With r2SCAN, we obtain for RhAgF6 in P21/c, no. 14 a calculated band gap E_g of 0.14 eV. With HSE06, we obtain for Pb2AgBrCl4 in C2/m, no. 12 a calculated band gap E_g of 3.86 eV. With MACE-MPA-0 (machine-learned potential), we obtain for AuRuF6 in R-3, no. 148 (remark: not the ground state) a lowest zone-center optical phonon frequency (negative if imaginary) of 64.07 cm^-1. Calculations on Gd2GeO5 in C2/c, no. 15 with r2SCAN shifted to the HSE06 gap yield a static index of refraction (electronic only) of 1.86, an ε_inf of 3.46, a refractive index at a wavelength of 589 nm of 1.89, a double refraction at long wavelengths of 0.022, a refractive-index anisotropy at 589 nm of 0.023 and a reciprocal dispersive power of 47. Measurements on Gd2GeO5 (P21/c) find a refractive index of 1.941. Calculations on MgCa3O8 in R-3, no. 148 with SevenNet-l3i5 (machine-learned potential) yield a transverse acoustic velocity v_T in polycrystalline form of 2.953 km/s and a Debye temperature from elastic constants of 426.1 K. With r2SCAN, we obtain for GaAl3Zn4As4O4 in P1, no. 1 a V/N of 16.5 Å3/atom. With HSE06, we obtain for Ta interstitial migration in rhombohedral AlLaO3 in R-3c, no. 167 (charge state +2, unpaired electrons: 1) a migration barrier for 3D percolation of 1.44 eV. With r2SCAN, we obtain for Al4TaTi5 in P4/mmm, no. 123 a CIELAB lightness L* of 80, an a* of -1, a CIE 1976 b* coordinate of 3 and a C*_ab of 3. Calculations on In4PAs3 in Pm, no. 6 with PBEsol+D3 yield an E_f of -0.20 eV per atom. With MACE-MPA-0 (machine-learned potential), we obtain for AuIr2LiO6 in R3, no. 146 an E_f of -0.75 eV per atom. Calculations on LaCaB5O10 in P21/c, no. 14 with HSE06 yield a calculated band gap E_g of 7.30 eV. Calculations on Al2CS in I-42d (at 300 K) with r2SCAN yield a phonon thermal conductivity of 65 W/(m K), a κ_L (isotopically pure) of 66 W/(m K), a lattice thermal conductivity at a grain size of 100 nm of 28 W/(m K), a lattice thermal diffusivity of 33 mm²/s, a heat capacity at constant volume (C_v) of 1.98 MJ/(m³ K) and a specific-heat-weighted anharmonic phonon linewidth in percent of frequency of 0.29. With r2SCAN, we obtain for CoMo2B2 in Immm, no. 71 a λ_e-ph of 0.35, a proportion of the total e-ph coupling strength λ carried by the three lowest-lying branches of 29 %, a T_c of 0.17 K, a T_c^aniso of 0.29 K, a T_c^McMillan of 0.19 K and a critical temperature T_c estimated with the Allen–Dynes equation of 0.19 K. Calculations on R-Nb2O5 in C2/m, no. 12 ((100)-plane biaxial strain: -0.75%) with HSE06 yield an electron effective mass m* of 0.62 mₑ. As measured, unstrained Nb2O5 (phase not stated) has an electron mass of 3 m_e (density-of-states). With r2SCAN+rVV10, we obtain for Fr3KTe2 in P-4m2 a basal-plane hole effective mass of 2.9 mₑ and a m_h* along c of 1.3 mₑ. With HSE06, we obtain for a randomly substituted solid solution of In1.75Ga5.25Te10 in R32, no. 155 a calculated band gap E_g of 1.65 eV. With r2SCAN with HSE06's shift, we obtain for Ge42Si22Te36 glass (at.%) (remark: a learned potential made the glass) a refractive index (1550 nm) of 4.314. With PBEsol+DMFT at 600 K with a fixed double counting, paramagnetic, we obtain for VScGe in P4/nmm, no. 129 (double counting: fixed, bands: pbesol, kelvin: 600) a band gap of the paramagnetic state from DMFT of 0.0 eV, a mass renormalisation factor within DMFT of 1.14, a DMFT Sommerfeld coefficient per mole of formula units of 13.0 mJ/(mol K²), a largest PM-state long-lived site magnetic moment along one axis calculated with DMFT of 0.28 μ_B and a highest DMFT-calculated instantaneous local moment along the quantization axis of 1.90 μ_B. With r2SCAN, we obtain for SnPtSrSi2 in I4mm, no. 107 an EFG V_zz (Si) of 4.43 ×10²¹ V/m². Calculations on CuI in Pnma, no. 62 with r2SCAN yield a G of 16 GPa and a Young's modulus (Y) of 39 GPa. Calculations on the (001) Zr2MgO5 surface in Cmcm, no. 63 (outermost layer MgO, subsurface O, from the bulk band edges) with HSE06 yield a surface ionization potential (IP) of 6.78 eV. Calculations on CuScW2O8 in C2/c with r2SCAN yield an n-type DOS effective mass of 3.0 mₑ, a N_c at room temperature of 1.3e+20 cm^-3, an energy separation to the next conduction band of 0.28 eV, a m_h of 4.2 mₑ, a m_h* (DOS) of 6.8 mₑ and a valence band effective density of states N_v at room temperature of 4.5e+20 cm^-3. Calculations on bcc Ar in Im-3m with r2SCAN+D3(BJ) yield a calculated band gap E_g of 9.56 eV. When Ar (Fm-3m) is measured, the band gap is 14.15 eV. With r2SCAN, we obtain for La2Ni4AgSi3 in P-4m2 a G of 39.3 GPa, a Young's modulus (Y) of 107 GPa, a Poisson's ratio ν of 0.36, a mass per unit volume of 7.00 g/cc, a K of 125 GPa and a universal elastic anisotropy index of 0.68.